- Heusler Pd2HfIn: hybrid DFT (HSE06) net magnetization 0.1 μB per atom
- trigonal Mg3SeS2 (space group P-3m1): DFT (r2SCAN) mass density 3.22 g/cm³, signed distance to the hull of all other phases (positive above) 15 meV atom⁻¹, E_coh 3.85 eV/atom
- IrGe4(0001) on top of rhombohedral molybdenum disulfide (0001): r2SCAN+rVV10 shortest film–substrate distance 2.40 Å
- Sn2STe (space group Pmn21): AFQMC E_coh 3.444 eV/atom
- orthorhombic TiRu6Si5 (space group Cmmm): DFT (r2SCAN) imaginary part of the interband dielectric function at 0.5 eV 34, imaginary part of the interband dielectric function at 0.75 eV 17, imaginary part of the interband dielectric function at 1 eV 17, imaginary part of the interband dielectric function at 1.25 eV 16, imaginary part of the interband dielectric function at 1.5 eV 14, imaginary part of the interband dielectric function at 2 eV 13
- orthorhombic NbNiPt2 (space group Pmmn): DFT (r2SCAN) absolute value of the nuclear quadrupole coupling constant of nickel 15.5 MHz, highest zero-field quadrupole resonance frequency of the Ni nuclei 7.96 MHz
- ZnP2 (space group R3m), -1% biaxial strain in the (11-20) plane: DFT (r2SCAN) average volume per atom 16 Å3/atom; vs experiment: unstrained ZnP2 (P43212): volume = 19.82 Å³/atom (diffraction)
- orthorhombic C8H7I2NS2 (space group Pna21): r2SCAN+rVV10 formation energy per atom 0.0 eV/atom
- tetragonal zirconium dioxide, substitutional calcium impurity at the zirconium site, in the growth that favours it most: r2SCAN with HSE06 band edges (remark: further charges may be stable) energy of formation for net charge 0 with the electron chemical potential at the VBM 3.46 eV, energy of formation for net charge -2 with the electron chemical potential at the VBM 6.04 eV
- CaBi4O9 (space group P2/c): DFT (r2SCAN) centre of the most intense infrared absorption band 312 cm^-1, absolute infrared intensity of the most intense band 1653 km/mol, total IR intensity 12271 km/mol, maximum polar-mode LO frequency ω_LO 631 cm^-1
- orthorhombic LiNi2Rh (space group Cmmm): PBEsol+DMFT at 600 K with a fixed double counting, paramagnetic PM-state E_gap (DMFT) 0.0 eV, DMFT mass enhancement 1.66, electronic specific heat coefficient γ per formula unit from dynamical mean-field theory 17.9 mJ/(mol K²), largest unscreened (instantaneous) local moment along one axis within DMFT 1.21 μ_B, maximum persistent local magnetic moment along one axis in the paramagnetic state (DMFT) 0.21 μ_B
- LuScVFe3 (space group P63mc), (10-10) surface: DFT (r2SCAN) E_surf 1.9 J/m2
- Ca3In2Si3O12 (space group Ia-3d), Ca on In's site: r2SCAN with HSE06 band edges N_unpaired (q = +1) 0.00, N_unpaired (q = 0) 1, N_unpaired (q = -1) 0.00
- rhombohedral Ba7Mn(BO3)6 (space group R-3): r2SCAN+U bulk modulus B 72 GPa
- Sc3Ni4P4 (space group Immm): DFT (r2SCAN) perceptual lightness L* 75, redness (a*) 1, b* value 4, C* 4
- Co2Rh3Ir3 (space group Immm): DFT (r2SCAN) first-neighbor distance r(Co–Ir) 2.57 Å, first-neighbor distance r(Co–Rh) 2.58 Å, first-neighbor distance r(Rh–Ir) 2.69 Å, first-neighbor distance r(Rh–Rh) 2.69 Å